Crystal	Symmetry	Case	lab value	Theory	Remark	Result
R-3m Bi2Te2Se(0001) on Cmcm Ta3N5(001)	-	-	-	r2SCAN+rVV10	-	work of separation 0.56 J/m²; shortest distance across 2.97 Å
BaRh3Si6	Cmcm	-	-	r2SCAN	-	plasma frequency 2.56 eV; rms Fermi velocity 3.79 ×10⁵ m/s; resistivity times mean free path 33.0 ×10⁻¹⁶ Ω m²; lowest plasma frequency 1.32 eV; highest plasma frequency 3.61 eV; resistivity times mean free path along best axis 17.2 ×10⁻¹⁶ Ω m²
CsKRb2Te2	P-3m1	-	-	PBEsol+D3(BJ)	-	formation energy -1.02 eV/atom
Na2TbWO4(PO4)	Ibca	-	-	r2SCAN	-	electrons per atom (filled shells, O 2p) 4.9; band centre from the valence band top (filled shells, O 2p) -1.87 eV
BaCuFeAmO5	P4mm	-	-	r2SCAN+U	-	formation energy -2.34 eV/atom
Pd3Au5	Cmmm	-	-	r2SCAN	-	electrons per atom (filled shells, Pd 4d) 9.5; band centre from the Fermi level (filled shells, Pd 4d) -1.99 eV; electrons per atom (filled shells, Au 5d) 9.7; band centre from the Fermi level (filled shells, Au 5d) -4.03 eV
Sr2CoO2Cl2	I4/mmm	at 600 K	-	r2SCAN+U	-	lattice thermal conductivity 1.9 W/(m K); isotopically pure lattice thermal conductivity 2.0 W/(m K); lattice thermal conductivity in 100 nm grains 1.7 W/(m K); lattice thermal diffusivity 0.87 mm²/s; isochoric heat capacity 2.25 MJ/(m³ K); heat capacity weighted anharmonic linewidth percent of frequency 7.2
SrAcScO4	I4mm	-	-	r2SCAN	-	hole mass (in the ab plane) 4.0 m_e; hole mass (along c) 1.0 m_e
Zn0.9Sc0.1O1.05/4H-SiC stack	-	-	-	r2SCAN with hybrid band edges	a learned potential made the glass; this method failed a lab check: barrier for electrons	electron barrier -1.766 eV
K5Te3	I4/m	free holes	-	HSE06 + SOC	The holes are so heavy that they may hop rather than move in bands, which the calculation assumes	highest power factor over relaxation time (300 K) 5.1 ×10¹⁰ W/(m K² s); highest power factor over relaxation time (600 K) 5.8 ×10¹⁰ W/(m K² s); highest power factor over relaxation time (900 K) 6.0 ×10¹⁰ W/(m K² s)
Cs2BaNp2S7	I4/mmm	-	-	r2SCAN+rVV10	-	magnetic moment 0.00 μB/atom
TaS2	R-3m	-	TaS2 (2H, P63/mmc): highest zone-centre phonon = 404 cm⁻¹ (single crystal, 300 K, Raman spectroscopy)	vdW-DF3-opt1	without LO-TO splitting	highest zone-center phonon 372 cm-1
AlGaNb2O8	Cm	ε_[001] = +1%, uniaxial	-	G0W0+BSE	-	binding energy of the lowest direct exciton 1.052 eV; energy of the lowest bright exciton 4.972 eV; refractive index at 589 nm with excitons 2.068
SrCaAg4	Imm2	-	-	r2SCAN	-	electrons per atom (filled shells, Ag 4d) 9.9; band centre from the Fermi level (filled shells, Ag 4d) -4.96 eV
Ta3NbNi2 (012) surface	Cmmm	spin polarisation off	-	r2SCAN	-	work function 4.14 eV
MoN (molybdenum mononitride)	P63/mmc	-	-	r2SCAN	-	rms displacement along one axis at 0 K (Mo) 0.030 Å; rms displacement along one axis at 0 K (N) 0.050 Å